Simulation summary

With r²SCAN, we obtain for Na2CoRh4B4 [Fmmm] a net magnetization of 0.00 μ_B/atom.
Calculations on strontium terbium rhodium oxide (Sr3TbRhO6) [R-3c, no. 167] with r²SCAN yield a one-dimensional rms displacement of Sr atoms at 298 K of 0.075 Å, a one-dimensional rms displacement of Tb atoms at 298 K of 0.063 Å, a one-dimensional rms displacement of Rh atoms at 298 K of 0.056 Å and a one-dimensional rms displacement of O atoms at 298 K of 0.082 Å.
Calculations on Zn4V2O9 [P-3c1] with r²SCAN yield a modulus of rigidity of 52.2 GPa, a Young's modulus (Y) of 142 GPa, a Poisson's coefficient ν of 0.36, a calculated density of 5.58 g/cm3, a bulk modulus −V(∂P/∂V) of 173 GPa and an A^U of 1.9.
With r²SCAN, we obtain for LiTaTeO6 [R3, no. 146] (for T = 600 K) a phonon thermal conductivity of 6.3 W/mK, a κL (isotopically pure) of 6.4 W/mK, a lattice thermal conductivity κL for 100 nm grains of 5.0 W/mK, a lattice component of thermal diffusivity of 1.9 mm²/s, a volumetric heat capacity at constant volume of 3.34 MJ/(m³ K) and a mode-heat-capacity-weighted average anharmonic linewidth as a percentage of frequency of 3.9.
With r²SCAN, we obtain for Cu3AsS [P2_1/m, no. 11] a luminous transmittance of a 10 nm thick film of 73 %, a spectral width of the indefinite-permittivity range of 0.00 eV and an interband ε2 averaged over 800–2500 nm of 27.
Calculations on BaYAuTe3 [Pnma] with r²SCAN+rVV10 shifted to the HSE06 gap yield a computed offset of the absorption onset above the band gap of 0.64 eV, an absorption threshold for vertical transitions at α = 10 μm⁻¹ of 2.63 eV, a direct-transition absorption coefficient α(589 nm) of 4.1 per μm and an ideal PCE at 0.5 μm absorber thickness (direct transitions only) of 19.3 %.
With r²SCAN+U, we obtain for rubidium thallium uranium chloride (RbTlUCl6) [P-31c, no. 163] a net magnetization of 0.22 μ_B/atom.
With r²SCAN, we obtain for SrHfTeO6 [P-31c, no. 163] (for T = 300 K) a cutoff frequency for 50% of the phonon heat transport of 53 1/cm and a cutoff frequency for 90% of the phonon heat transport of 129 1/cm.
With r²SCAN, we obtain for intermetallic V2W3Cr [Cmmm, no. 65] an absorptive part of the interband relative permittivity at 3 eV of 22 and an absorptive part of the interband relative permittivity at 5 eV of 24.
With SCAN+rVV10, we obtain for a neutral vacancy on the gallium sublattice (V_Ga) (site 2 of 4) in indium gallium aluminum antimonide (InGa4AlSb6) [Pm, no. 6] (24-atom cell, chemical potentials of the pure elements) (remark: doubtful: it includes the strain energy of another functional's geometry) a defect formation energy of 2.24 eV.
With HSE06, we obtain for magnesium mercury telluride (MgHgTe2) [I-42d, no. 122] (temperature: 300) a κL along the highest-κL direction (BTE, HSE06, 300 K) of 1.23 W/mK, a HSE06-BTE average κ_lat at 300 K with no isotope scattering of 1.24 W/mK, a 4ph share of the total scattering rate of heat-carrying phonons at 300 K (HSE06 phonon BTE) of 26.0 %, a phonon mean free path at 50% cumulative lattice thermal conductivity at 300 K (BTE, HSE06) of 94.0 nm, a BTE-calculated a-axis lattice thermal conductivity κL at T = 300 K at the HSE06 level of 1.23 W/mK and a κL along b at 300 K (BTE, HSE06) of 1.23 W/mK.
With r²SCAN, we obtain for KPaOS2 [P4/mmm, no. 123] an average net Bader charge per K atom of 0.84 e, an average net Bader charge per Pa atom of 2.64 e, an average net Bader charge per O atom of -1.17 e and an average net Bader charge per S atom of -1.15 e.
Calculations on Sr3Ca4Sn3N2 [Cmmm] with r²SCAN yield an elastic constant C44 of 30.6 GPa, an elastic constant C55 of 49.9 GPa and an elastic constant C66 of 37.2 GPa.
With r²SCAN, we obtain for iron tantalum oxide (FeTa2O7) [Cm, no. 8] an atomic volume of 12.8 Å3/atom.
With r²SCAN, we obtain for a neutral vacancy on the bismuth sublattice (V_Bi) in Bi2Cu2O2SeS [P4mm, no. 99] (1a position, fractional coordinates 0, 0, 0, bismuth-rich environment) a formation energy of the unrelaxed defect of 3.21 eV.
Calculations on Zr2NiGa3 [Cm] with r²SCAN yield a perceptual lightness L* of 74, a CIE 1976 a* coordinate of 0.00, a color parameter b* of -1 and a chroma C* of 1.
Calculations on sodium copper scandium fluoride (Na2CuScF7) [Pnma, no. 62] with r²SCAN yield a net magnetization of 0.00 μ_B/atom.
Calculations on Tl3Pu2VSe6 [C2/m] with r²SCAN+rVV10 yield an electric field gradient (EFG) Vzz at vanadium nuclei of 1.93 ×10²¹ V/m², a vanadium electric field gradient (EFG) asymmetry parameter of 0.09, an abs(CQ) for V of 2.43 MHz and a highest zero-field quadrupole resonance frequency of the V nuclei of 0.520 MHz.
Calculations on intermetallic Ca2Rh2ZnSn3 [Cm, no. 8] with r²SCAN yield an unscreened Drude plasma energy of 4.14 eV, a minimum unscreened ħω_p over polarizations of 3.47 eV, a lowest plasmon energy of 13.08 eV, a localised surface plasmon Q factor (−ε1/ε2) for 633 nm light of 0.10, a solar-weighted absorptance of an optically thick sample of 43 % and a luminous transmittance of a 10 nm thick film of 35 %.
Calculations on rubidium cadmium thorium sulfide (Rb2CdThS4) [P2/m, no. 10] with r²SCAN+rVV10 yield an E_above_hull of 38 meV per atom, a cohesive energy of the solid of 4.33 eV atom⁻¹, a calculated density of 4.83 g/cm3 and a spin-orbit-corrected formation energy per atom of -1.623 eV atom⁻¹.
Calculations on intermetallic LaPd2Al3 [P6/mmm, no. 191] with r²SCAN yield an a-axis length of 5.499 Å, a lattice parameter c of 4.257 Å, a calculated density of 6.445 g/cm3 and an average distance from each atom to its closest neighbor of 2.742 Å. As measured, it has a = 5.508, c = 4.227 Å (diffraction).
With r²SCAN, we obtain for the (001) surface of CoNi7Si8 [P-1] (ending in Ni4Si4 over CoNi3Si4) a vacuum work function of 4.79 eV.
With HSE06, we obtain for aluminum molybdenum oxide (AlMoO4) [Cmmm, no. 65] a max. abs. magnetic moment per Mo atom (within atomic spheres) of 0.48 μB.
Calculations on a magnesium atom occupying a hafnium lattice site (Mg_Hf) in monoclinic HfO2 [P2_1/c, no. 14] with PBE0 (remark: the host may rearrange around Mg_Hf(+2); the host may rearrange around Mg_Hf(+1)) yield an ε(+/2+) − Ev of 0.54 eV.
With r²SCAN, we obtain for MoPt2-type VPt2(110) (outermost layer VPt2, subsurface VPt2) a vacuum work function of 5.01 eV.
Calculations on gallium aluminum selenide (GaAlSe3) [Cc, no. 9] (for T = 600 K) with r²SCAN+rVV10 yield a 50% quantile of the κL-weighted phonon frequency distribution for a 100 nm grain size of 45 1/cm and a 90% quantile of the κL-weighted phonon frequency distribution for a 100 nm grain size of 97 1/cm.
Calculations on magnesium manganese vanadium oxide (MgMnV4O12) [C2, no. 5] with r²SCAN+U yield an abs(CQ) for Mn of 14.1 MHz and a highest zero-field quadrupole resonance frequency of the Mn nuclei of 3.83 MHz.
Calculations on the (100) surface of Ag3AsSe4 [Pmn21] (4.0 Å film) with r²SCAN yield a surface electron affinity of 4.68 eV.
With r²SCAN+rVV10, we obtain for Cs2PoO3 [P321, no. 150] a ΔEf of -1.47 eV atom⁻¹.
With r²SCAN, we obtain for intermetallic NbAu2Zn3(101) [P4/mmm, no. 123] (5.5 Å thick film) a N(E) within ~0.2 eV of EF of 0.532 states/eV per atom.
Calculations on C18H17N3OS [P-1, no. 2] with HSE06 yield a computed bandgap of 3.62 eV.
Calculations on p-type transport in GeP2Se6 [R3, no. 146] with r²SCAN + SOC (remark: The undoped crystal's own electrons and holes change the coefficient by 10 μV/K or more up to 10¹⁸ per cm³ at 600 K and up to 10²⁰ at 900 K, and the second set's often at heavier doping and lower temperature too. Those values, of which some even have their sign reversed, hang on the gap, and on giving electrons and holes the same relaxation time. r2SCAN usually makes a gap too narrow. HSE06 gives these bands a gap of 1.01 eV) yield a Seebeck coefficient at 300 K and a carrier concentration of 1e+18 cm⁻³ of 659 uV/K, a Seebeck coefficient at 300 K and a carrier concentration of 1e+19 cm⁻³ of 462 uV/K, a Seebeck coefficient at 300 K and a carrier concentration of 1e+20 cm⁻³ of 274 uV/K and a Seebeck coefficient at 300 K and a carrier concentration of 1e+21 cm⁻³ of 129 uV/K.